Simulation summary

beta-mercuric sulfide, (110) surface plane, 6.2 Å thick layer | PBEsol | surface IP: 5.5 eV [lab value: HgS (phase not stated): surface ionisation energy 5.9 eV (photoelectric threshold)]
CsSb2I7 (Fmm2) | r²SCAN+rVV10 | enthalpy of formation: -0.6 eV atom⁻¹
CN2S2Cl2 (Cmcm) | r²SCAN+D4 | mass density: 2.11 g/cc | decomposition energy (negative if stable): 233 meV per atom
cubic aluminium phosphide, [111] axis strained uniaxially by +1% | PBEsol | mean atomic volume: 21 Å³/atom
CuRhNb2O8 (Imm2) | r²SCAN+rVV10 | mass density: 6.07 g/cc | cohesive energy: 5.88 eV atom⁻¹ | N(EF): 0.225 per eV per atom
Rb6B16N16Te3 (P312) | HSE06 | calculated minimum vertical gap between the valence and conduction bands: 2.40 eV
YNi2Si2 (I4/mmm) | PBEsol | density of electronic states g(E) within roughly 0.2 eV on either side of the Fermi level: 0.619 states/eV per atom | Hill-averaged shear modulus GH: 74.65 GPa | VRH Young's modulus: 191.8 GPa | stiffness matrix element C11: 249.2 GPa | stiffness matrix element C12: 71.73 GPa | stiffness matrix element C13: 114.3 GPa
RuCu2Al (Fm-3m), in the unit cell of ZrCu2Al | LDA+SOC | density of electronic states g(E) within roughly 0.2 eV on either side of the Fermi level: 0.717 states/eV per atom | average vF: 3.171 10⁵ m/s
thallium(I) perrhenate (I4_1/a) | HSE06+D3 | mean atomic volume: 19 Å³/atom [lab value: TlReO4 (P21/c): volume 18.22 Å³/atom (diffraction)]
CsCl-type PdCa (Pm-3m) | PBEsol (remark: doubtful) | average vF: 4.522 10⁵ m/s
Ca2N (R-3m), +0.75% biaxial strain in the (0001) plane | revPBE | lowest q = 0 optical phonon frequency ν_opt (minus sign if imaginary): 163.7 cm^-1
SrMg2Zn2 (I4/mmm) | r2SCAN | lowest principal value of ρe-ph at room temperature from the r2SCAN functional: 10.04 μΩ cm | resistivity anisotropy ρ_max/ρ_min (r2SCAN): 1.06 | phonon-limited resistivity at 77 K from the Ziman formula (r2SCAN): 1.91 μΩ cm | r2SCAN phonon-limited TCR at room temperature: 0.353 % per K | Drude momentum relaxation time at room temperature calculated with r²SCAN: 11.0 fs | unscreened plasma frequency ωp from the r²SCAN functional: 6.55 eV